DFT results

Compound  Symmetry  Case  Method  Remark  Result  experiment
NpRh<sub>2</sub>Tl<sub>2</sub>S<sub>6</sub>  C2/m  -  r²SCAN  -  nearest neighbours (Rh–S) 2.41 Å; nearest neighbours (Np–S) 2.68 Å; nearest neighbours (Tl–S) 3.17 Å  -
Mg<sub>9</sub>Y<sub>2</sub>Sr  R-3m  -  r²SCAN  -  elastic constant (C11) 72.7 GPa; elastic constant (C12) 20.5 GPa; elastic constant (C13) 19.6 GPa; elastic constant (C33) 74.8 GPa; elastic constant (C44) 24.8 GPa; elastic constant (C14) 2.1 GPa  -
KSnO(PO4)  Pna21  interstitial H, in the growth that favours it most  r2SCAN with HSE06 band edges  -  formation energy with Fermi level at valence band top (charge +1) -2.38 eV; formation energy with Fermi level at valence band top (charge -1) 6.15 eV  -
C18H26CuN4O4  P-1  -  r2SCAN+rVV10  -  magnetisation 0.026 T  -
a-S<sub>0.63</sub>Sb<sub>0.37</sub>  -  -  r2SCAN+rVV10  a learned potential made the glass  harmonic heat capacity (500 K) 0.371 J/(g K); harmonic heat capacity (600 K) 0.375 J/(g K)  -
Al<sub>2</sub>Zn<sub>2</sub>La  P4/mmm  -  GGA-PBEsol  -  phonon-limited resistivity at 300 K 15.4 μΩ cm  -
AuPS<sub>4</sub>  P-1  -  HSE06  -  calculated least direct gap 2.33 eV; calculated band gap with spin-orbit coupling 1.90 eV; calculated least direct gap with spin-orbit coupling 2.36 eV  -
YLiO2  P63/mmc  -  r²SCAN  -  volume 15.0 Å³/atom  YLiO2 (P21/c): volume 12.87 Å³/atom (diffraction)
ordered Hg<sub>0.25</sub>Zn<sub>0.75</sub>S<sub>0.25</sub>Se<sub>0.75</sub>  Cm  -  HSE06  without LO-TO splitting  top optical phonon 291 cm-1  -
ordered Sc<sub>0.5</sub>In<sub>0.5</sub>N  R-3m  at 3 GPa  DD-RSH-CAM  -  calculated smallest direct gap 3.683 eV  -
Ga<sub>4</sub>CdSb<sub>4</sub>Se  R3m  Tb atom occupying a Cd lattice site (Tb<sub>Cd</sub>), in the growth that favours it most  r2SCAN+rVV10 with HSE06 band edges  -  formation energy with Fermi level in mid gap 1.84 eV  -
HgTm  Pm-3m  -  r²SCAN  -  bulk modulus 80 GPa  -
WSTe on PtSSe  -  -  HSE06 with r2SCAN's spin-orbit shift  -  calculated lower sheet's gap 2.11 eV; calculated upper sheet's gap 1.65 eV  -
Pb27RhTi2O33  P1  -  r2SCAN+rVV10  the magnetic order is undecided  net moment 0.02 μB/atom  -
Nb(110)/matlockite-type LaOBr(001)  -  -  r2SCAN+rVV10 with HSE06 band edges  -  electron barrier 1.15 eV  -
ordered Mg<sub>0.25</sub>Zn<sub>0.75</sub>Se  P-43m  -  r²SCAN  -  elastic constant (C11) 81.8 GPa; elastic constant (C12) 50.2 GPa; elastic constant (C44) 35.4 GPa  -